crystal; space group; system; measured; method; volume [Å3/atom]
Ni2AlSi (nickel aluminum silicide); No. 123; -; -; r2SCAN meta-GGA; 11.3
Nb11Ru; Immm; -; -; vdW-DF3-opt1; 17.2
Be2K2PAs; No. 187; -; -; r2SCAN meta-GGA; 21.7
intermetallic TiFe4Zn; No. 216; -; -; PET-OMat-S (machine-learned potential); 12.4
IrWO6; R-3; -; -; r2SCAN+U; 12.9
ScAg2GaS4 (scandium silver gallium sulfide); No. 1; -; -; PET-MAD-S 1.6 (machine-learned potential); 22.8
intermetallic Ca2Co3Pt; No. 166; -; -; r2SCAN meta-GGA; 16.5
AgP3O8; No. 12; -; -; r2SCAN meta-GGA; 11.9
NaGa4Al7O16; P63/mmc; -; -; r2SCAN meta-GGA; 10.5
La4FeSb2S10; Pbcm; -; volume 22.43 Å³/atom (293 K, diffraction); DFT (PBE); 22.6
Ag3P11 (silver phosphide); No. 8; under biaxial strain of +2% in the (100) plane; unstrained Ag3P11 (Cm): volume 20.31 Å³/atom (diffraction); DFT (PBEsol); 20.4
HfTiFe4Al2; P4/nmm; 2 + 2 superlattice; -; DFT (PBEsol); 12.5
Mo2RhCo; I4/mmm; -; -; PET-OMat-S (machine-learned potential); 13.9
caesium uranate; No. 65; -; -; HSE06 hybrid DFT; 26.9
InGaV2O8 (indium gallium vanadium oxide); No. 2; periodic 2/2 multilayer; -; HSE06 hybrid DFT; 10.9
intermetallic Ti2AuIn; No. 123; -; -; r2SCAN meta-GGA; 17.9
intermetallic MoCo2Rh; No. 63; -; -; r2SCAN meta-GGA; 12.5
H4CuO2Cl2; Pmna; at 2.5 GPa; H4CuO2Cl2 (Pmna) at ambient pressure: volume 12.57 Å³/atom (diffraction); r2SCAN+D3(BJ); 10.9
Ba3SrRh2O9 (barium strontium rhodium oxide); No. 164; -; -; r2SCAN meta-GGA; 15.6
VRhPd; Cmcm; -; -; r2SCAN meta-GGA; 13.9
intermetallic Y5Zr; No. 38; -; -; r2SCAN meta-GGA; 31.4
Ti8Al3; C2/m; -; -; r2SCAN meta-GGA; 16.7
intermetallic Hf4Ni3Pt; No. 25; -; -; r2SCAN meta-GGA; 16.7
C28H32HgO9; No. 5; -; -; rVV10; 9.2